cubic CaF2 (Fm-3m)
functional: r2SCAN meta-GGA
average total dielectric constant (electronic + ionic): 6.9
average polar phonon energy: 59 meV
average phonon energy ⟨ħω⟩: 33 meV
observed: static permittivity 6.7

Al2SiO5 (Pnnm), Mg on Al's site, site 4e at 0 0 0.24
functional: HSE06 hybrid DFT
remark: further charges may be stable
(0/−) acceptor level above the valence band: 1.25 eV
(0/−) acceptor level below the conduction band: 5.58 eV

trigonal RuZnRbBr6 (P312)
functional: r2SCAN+rVV10
effective density of states in the valence band at 300 K: 3.1e+20 cm^-3
valence-band separation E_v1 − E_v2 within the VBM spin channel: 0.04 eV
energy separation between the spin-up and spin-down valence-band maxima: 0.26 eV

triclinic C18H22N2O4 (P-1)
functional: r2SCAN+rVV10
n(N 2p) per atom summed over filled states: 3.6
N 2p-band center vs. VBM (occupied states): -3.73 eV

aluminum hafnium oxynitride glass (Al0.55Hf0.45O0.757N0.645)
functional: r2SCAN+rVV10
remark: a learned potential made the glass; this method failed its lab check; its conductivities tend to be low
AF thermal conductivity at 300 K: 0.834 W/m·K
heat diffusivity at 300 K: 0.346 mm²/s

monoclinic Ag3IF2 (C2/m)
functional: r2SCAN + spin-orbit coupling
r2SCAN+SOC band gap: 1.08 eV

tetragonal MnNb8 (I4/mmm)
functional: r2SCAN meta-GGA
volume: 18 Å³/atom

TiCoP (Pnma), (001) surface, 10.2 Å film
functional: HISS
calculated band gap: 0.0 eV

trigonal Cr2TiSiC4 (P3m1)
functional: r2SCAN meta-GGA
calculated band gap: 0.0 eV

monoclinic GaScLa2O6 (P2_1/c), at 600 K
functional: r2SCAN meta-GGA
lattice thermal conductivity κ_L of an individual 100 nm crystallite along the a axis: 2.2 W/m·K
lattice contribution to the thermal conductivity along b within one grain of size 100 nm: 1.9 W/m·K
intragranular κ_lat along the c axis (grain size 100 nm): 2.1 W/m·K

hexagonal GaVTaC (P-6m2)
functional: r2SCAN meta-GGA
DOS at the Fermi level (SOC included): 0.38 per eV per atom

C2/m Hf2Te(100) on Pnma YCrO3(100)
functional: r2SCAN+rVV10
remark: this method failed a lab check: work of separation
interface separation energy: 1.50 J/m2

hexagonal NiCN2 (P6_3/mmc), at 600 K
functional: r2SCAN meta-GGA
median free path of the heat carriers: 11 nm
median heat-carrier speed: 3.6 km s⁻¹
median lifetime of the phonons responsible for heat conduction: 2.4 ps

monoclinic Ga2O3, silicon-sulfur pair (Si(Ga)–S(O))
functional: HSE06 hybrid DFT
remark: S_O–Si_Ga(+7) may not be converged; the host may rearrange around S_O–Si_Ga(+7); S_O(+4) may not be converged; the host may rearrange around S_O(+4)
binding energy for (S(O)-Si(Ga))^••••••• formed from S(O)^•••• + Si(Ga)^• + 2 h⁺ (isolated defects minus complex): -1.20 eV

kagome SnFe, dilute Mn solute
functional: r2SCAN meta-GGA
remark: it replaces Fe
solution energy E_sol at solute saturation: -0.11 eV
solute relaxation volume: 1.8 Å³ per solute atom
impurity moment μ_imp: 3.1 μ_B

Sr5CaAg4Li2 (C2/m)
functional: PET-OMat-S (machine-learned potential)
bulk modulus B_0: 23 GPa

rhombohedral EuCa3Br8 (R-3m), at 300 K
functional: r2SCAN+rVV10
lattice contribution to the thermal conductivity: 1.4 W/m·K
κ_L (isotopically pure): 1.4 W/m·K
polycrystalline lattice thermal conductivity (100 nm grain size): 1.3 W/m·K
lattice thermal diffusivity α_L: 1.1 mm²/s
isochoric heat capacity per unit volume: 1.22 MJ/(m³ K)
anharmonic phonon line width in % of frequency (heat-capacity-weighted average): 4.3

Ho2Re3Si5 (P4/mnc)
functional: r2SCAN meta-GGA
rigidity modulus: 96.7 GPa
E-modulus: 246 GPa
Poisson's coefficient ν: 0.27
crystallographic density D_x: 10.4 g/cc
B: 177 GPa
universal elastic anisotropy (A_U): 0.12

orthorhombic NbTa2TiC4 (Pmm2)
functional: r2SCAN+SOC
average DOS within approximately ±0.2 eV of the Fermi level: 0.324 states/eV per atom

monoclinic PtMg11Sr (C2/m)
functional: r2SCAN meta-GGA
crystallographic density D_x: 3.05 g/cc
ΔE vs. competing phases: 35 meV/atom
E_coh: 2.22 eV atom⁻¹
DOS at E_F: 0.54 per eV per atom

Sc(O2)(PO4) (P21/c)
functional: r2SCAN shifted to the HSE06 gap
RI at 589 nm (along b): 1.50
principal refractive index at 589 nm (45° from a): 1.54
refractive index at 16° from [001] at a wavelength of 589 nm: 1.57

inverse spinel Fe2NiO4 (Imma)
functional: HSE06 hybrid DFT
volume: 10 Å³/atom

Ag2InGaO4 (P-3m1), (11-20) surface, ending in Ag2InGaO4 over Ag2InGaO4
functional: r2SCAN meta-GGA
azimuthally averaged tensile surface stress: 1.4 N/m

orthorhombic PbNiSe2O6 (Cmc2_1)
functional: r2SCAN+U and HSE06
strongest infrared line wavenumber: 700 cm⁻¹
integrated molar absorption coefficient of the strongest IR band: 1022 km/mol
summed IR intensity ΣI_IR: 5850 km/mol
highest LO frequency of the IR-active modes: 821 cm⁻¹

InGaZnO4 (P2/m), N on O's site next to interstitial F, an ordered alloy
functional: HSE06 hybrid DFT
remark: N_O–F_i can rearrange into a lower defect; F_i can rearrange into a lower defect
binding energy for Fermi energy at the conduction band edge (isolated defects minus complex): -0.43 eV

tetragonal ThBa2S6 (P4_2/nmc)
functional: GW (G0W0 from r2SCAN)
calculated direct gap E_g^dir: 3.00 eV
Z(VBM): 0.77
QP renormalization factor Z_CBM: 0.79
calculated E_g (with SOC): 2.94 eV
calculated lowest direct bandgap including spin-orbit interaction: 3.00 eV
observed: band gap 2.46 eV (optical measurement)

Fe2(SO4)3 (P21/c)
functional: Boltzmann equation in r2SCAN+U
κ_C/(κ_P + κ_C) at T = 300 K (r2SCAN+U phonon BTE): 41.45 %
mean fractional phonon linewidth ⟨Γ/ω⟩ at T = 300 K from r²SCAN+U: 3.7 %

cubic Ca6Ge2O (Fm-3m), electrons
functional: r2SCAN + spin-orbit coupling
remark: The undoped crystal's own electrons and holes change the coefficient by 10 μV/K or more up to 10¹⁸ per cm³ at 600 K and up to 10¹⁹ at 900 K, and the second set's often at heavier doping and lower temperature too. Those values hang on the gap, and on giving electrons and holes the same relaxation time. r2SCAN usually makes a gap too narrow. HSE06 gives these bands a gap of 0.79 eV
maximum power factor divided by relaxation time at 300 K: 4.9 ×10¹⁰ W/(m K² s)
maximum power factor divided by relaxation time at 600 K: 15 ×10¹⁰ W/(m K² s)
maximum power factor divided by relaxation time at 900 K: 36 ×10¹⁰ W/(m K² s)

rhombohedral PbZnS2O8 (R-3)
functional: r2SCAN meta-GGA
n(S 3p) per atom summed over filled states: 1.2
S 3p-band center vs. VBM (occupied states): -6.12 eV
n(O 2p) per atom summed over filled states: 4.9
O 2p-band center vs. VBM (occupied states): -2.88 eV

orthorhombic Ga2CuSc (Cmcm)
functional: r2SCAN meta-GGA
temperature coefficient of resistivity at 300 K: 0.36 % per K
electrical resistivity at 77 K: 3.7 μΩ-cm
electrical resistivity ρ at 300 K of a 8 nm wire oriented along the most favourable of the three axes: 31 μΩ-cm
current-weighted electron mean free path at 300 K: 7.8 nm
Drude lifetime τ_D at T = 300 K: 12 fs
Wiedemann–Franz electronic thermal conductivity at 300 K: 31 W/m·K

hexagonal AlCuMg14 (P-6m2)
functional: r2SCAN meta-GGA
unscreened Drude plasma energy: 5.36 eV
minimum unscreened ħω_p over polarizations: 5.27 eV
lowest bulk plasmon energy: 11.38 eV
−ε′/ε″ (633 nm): 2.7
solar absorptance at zero transmittance: 13 %
visible light transmittance of a 10 nm film: 21 %

monoclinic SiO2 (P2_1/c), -1.6% biaxial strain in the (001) plane
functional: HSE06+BSE
E_B of the lowest-lying direct exciton: 1.252 eV
n_BSE(589 nm): 1.555
observed: unstrained SiO2 (amorphous): refractive index 1.458 (fibre core); unstrained SiO2 (α-quartz, P3121): exciton binding energy 0.6 eV (single crystal, approximate, absorption edge minus first exciton peak)